| Crystal | Space group | System | Method | Remark | Result | experiment |
|---|---|---|---|---|---|---|
| hexagonal AlTmCO | P6₃mc, #186 | - | r2SCAN shifted to the HSE06 gap | - | refractive index at long wavelengths 2.48; electronic permittivity 6.16; refractive index at 589 nm 2.63; birefringence at long wavelengths 0.203; birefringence at 589 nm 0.272; onset of direct absorption at 1 per μm 3.33 eV | - |
| Ge11C | P3m1 | - | r²SCAN | - | density of states within about 0.4 eV of the Fermi level 0.085 states/eV per atom | - |
| hcp Co | P6₃/mmc, #194 | - | HISS | doubtful: it relaxed to a cell whose proportions differ from the given one's by over 8% | volume 12.3 Å³/atom | volume 11.08 Å³/atom (diffraction) |
| Ba2TeCl2 | P-3m1 | - | r²SCAN | - | volume 37.4 Å³/atom | - |
| monoclinic ordered Ba₀.₅Sr₀.₅Hf₀.₅Zr₀.₅O₃ | P2₁, #4 | calculated at 300 K | r²SCAN | - | cubic forces at classical thermal displacements percent of harmonic 14; four phonon percent of heat carrying phonons scattering 20; tunnelling percent of conductivity 33 | - |
| orthorhombic SnHgAg₂Se₂S₂ | Fmm2, #42 | conduction-band electrons | HSE06+SOC | - | Seebeck coefficient at 600 K (doping 1e+18 per cm³) -293 μV/K; Seebeck coefficient at 600 K (doping 1e+19 per cm³) -128 μV/K; Seebeck coefficient at 600 K (doping 1e+20 per cm³) -44 μV/K | - |
| monoclinic Cd₂Ca₃O₅ | C2/m, #12 | - | r2SCAN+rVV10 | - | energy of formation -2.51 eV/atom | - |
| KNa2O(OH) | I4mm | F on O's site, site 2a at 0 0 0.36, in the growth that favours it most | r2SCAN with HSE06 band edges | - | formation energy with Fermi level at valence band top (charge +1) -1.89 eV; formation energy with Fermi level at valence band top (charge -1) 5.42 eV | - |
| monoclinic ZrO2 | P21/c | Zn on Zr's site | r2SCAN with HSE06 band edges | further charges may be stable | transition level above valence band (0/-2) 1.27 eV; transition level below conduction band (0/-2) 3.93 eV | - |
| monoclinic Ag₃SiP₇ | P2₁/m, #11 | - | HSE06+SOC | - | undoped conductivity over relaxation time (best conducting, 600 K) 0.00075 ×10¹⁸ per Ω m s; undoped conductivity over relaxation time (best conducting, 900 K) 0.031 ×10¹⁸ per Ω m s; undoped conductivity over relaxation time (second, 600 K) 0.00064 ×10¹⁸ per Ω m s; undoped conductivity over relaxation time (second, 900 K) 0.025 ×10¹⁸ per Ω m s; undoped conductivity over relaxation time (third, 600 K) 0.00038 ×10¹⁸ per Ω m s; undoped conductivity over relaxation time (third, 900 K) 0.017 ×10¹⁸ per Ω m s | - |
| tetragonal In₂TaTi | P4/mmm, #123 | - | r²SCAN | - | nearest neighbours (In–In) 2.95 Å; nearest neighbours (Ta–Ta) 2.95 Å; nearest neighbours (Ti–Ti) 2.95 Å | - |
| Ga3AlSb4 | P-43m | interstitial Ga | HSE | further charges may be stable | transition level above valence band (+1/0) 1.05 eV; transition level below conduction band (+1/0) 0.01 eV | - |
| Mn2Ir9Zn | P4/mmm | - | r²SCAN | - | electrons per atom (filled shells, Mn 3d) 5.6; band centre from the Fermi level (filled shells, Mn 3d) -2.82 eV; electrons per atom (filled shells, Ir 5d) 8.0; band centre from the Fermi level (filled shells, Ir 5d) -3.38 eV; electrons per atom (filled shells, Zn 3d) 10; band centre from the Fermi level (filled shells, Zn 3d) -7.19 eV | - |
| trigonal Nb₂SrBa₃O₉ | P3̄m1, #164 | uniaxially strained by +2.4% along [112̄0] | GGA-PBEsol | doubtful: the result may have an error that comes from the set-up or the analysis | mean electron mass 0.88 m_e | - |
| orthorhombic Ru₅MoV₂ | Fmm2, #42 | - | r²SCAN | - | shear modulus 85.8 GPa; Young's modulus 233 GPa; Poisson ratio 0.36; density 10.6 g/cm³; hydrostatic bulk modulus 277 GPa; universal anisotropy index 1.6 | - |
| C-terminated MoC(0001) (tungsten carbide structure)–Zn(0001) interface | - | - | r2SCAN+rVV10 | - | work of separation 3.28 J/m²; work of adhesion (at most twice the metal's surface energy) 1.15 J/m²; contact angle 0 degrees; spacing 1.77 Å | - |
| PbHfₓGe₁₋ₓO₃ (x = 0.5)/BiScO₃, (001) orientation, at the in-plane lattice constant of NdScO₃ | - | - | a dielectric-dependent hybrid+SOC | - | hole barrier from the first layer into the second -0.012 eV; calculated first layer's gap 3.257 eV; calculated second layer's gap 3.494 eV | - |
| tetragonal Au₅Ta | P4/mmm, #123 | uniaxially strained by +1.5% along [100] | r²SCAN | - | density of states within about 0.2 eV of the Fermi level 0.413 states/eV per atom; energy relative to the unstrained cell 1.273 meV/atom; uniaxial stress, positive in tension 1.601 GPa | - |
| orthorhombic C₈O₄Se₂ | Pnnm, #58 | pressurized to 1 GPa | r2SCAN+D3(BJ) | - | longest distance from C to its first shell of neighbours 1.495 Å; change in volume -5.952 % | - |
| CaYAu2Ge2 | P-3m1 | - | SG4 | - | density of states within about 0.2 eV of the Fermi level 0.480 states/eV per atom | - |
| monoclinic UCs₂B₂O₇ | C2/c, #15 | - | r²SCAN | - | field gradient Vzz (Cs) 7.70 ×10²¹ V/m²; field gradient's asymmetry (Cs) 0.65; quadrupole coupling size (Cs) 0.638 MHz; highest NQR line (Cs) 0.131 MHz; field gradient Vzz (U) 82.2 ×10²¹ V/m²; field gradient's asymmetry (U) 0.15 | - |
| triclinic Bi₂NbSb | P1, #1 | - | r2SCAN+rVV10 | - | density 9.09 g/cm³; energy above competing phases 97 meV/atom; cohesive energy 3.75 eV/atom; states at Fermi level 0.31 per eV per atom | - |
| monoclinic Sn₄AgSe₆ | Cm, #8 | - | r2SCAN+rVV10 | - | states at Fermi level with spin-orbit coupling 0.20 per eV per atom | - |
| trigonal CsNO₃ | P3₁, #144 | - | r²SCAN | - | vibrational free energy (50 K) 85 meV/atom; vibrational free energy (100 K) 80 meV/atom; vibrational free energy (200 K) 60 meV/atom; vibrational free energy (298 K) 33 meV/atom; vibrational free energy (600 K) -82 meV/atom; vibrational free energy (1000 K) -286 meV/atom | - |
| orthorhombic RbMn₄P₃O₁₂ | Pnnm, #58 | - | r2SCAN+U | - | distance to the next valence band of its spin 0.00 eV | - |
| monoclinic ordered RuSe₀.₅S₁.₅ | P2₁, #4 | holes in the valence band | r2SCAN+SOC | The undoped crystal's own electrons and holes change the coefficient by 10 μV/K or more up to 10¹⁸ per cm³ at 600 K and up to 10²⁰ at 900 K, and the second set's often at heavier doping and lower temperature too. Those values, of which some even have their sign reversed, hang on the gap, and on giving electrons and holes the same relaxation time. r2SCAN usually makes a gap too narrow. HSE06 gives these bands a gap of 1.45 eV | Seebeck coefficient at 300 K (doping 1e+18 per cm³) 749 μV/K; Seebeck coefficient at 300 K (doping 1e+19 per cm³) 551 μV/K; Seebeck coefficient at 300 K (doping 1e+20 per cm³) 357 μV/K; Seebeck coefficient at 300 K (doping 1e+21 per cm³) 179 μV/K | - |
| Ba₂ZrS₄(001) on Ag₂SiO₃(001) | - | - | r2SCAN+rVV10 | - | work of separation 1.35 J/m²; shortest distance across 2.32 Å; interface dipole -1.42 eV | - |
| Sr2NiGa3 | Pmm2 | - | r²SCAN | - | calculated band gap 0.00 eV | - |
| orthorhombic TaAlO₄ | Cmmm, #65 | - | WC | doubtful: it includes the strain energy of another functional's geometry | energy of formation -3.00 eV/atom | - |
| rock-salt CaO | - | - | r²SCAN | - | vibrational free energy (50 K) 55 meV/atom; vibrational free energy (100 K) 54 meV/atom; vibrational free energy (200 K) 46 meV/atom; vibrational free energy (298 K) 30 meV/atom; vibrational free energy (600 K) -59 meV/atom; vibrational free energy (1000 K) -235 meV/atom | - |
| cubic Ta₂Am₂O₇ | Fd3̄m, #227 | - | r²SCAN | - | mean Bader basin volume (Am) 19.4 Å³; mean Bader basin volume (Ta) 9.4 Å³; mean Bader basin volume (O) 13.2 Å³ | - |
| monoclinic Al₂Cu₄Ba₃ | C2/m, #12 | - | r²SCAN | - | absorption of a small sphere in water (400 to 700 nm) 32 μm²/μm³; absorption of a small sphere in water (700 to 1350 nm) 5.5 μm²/μm³ | - |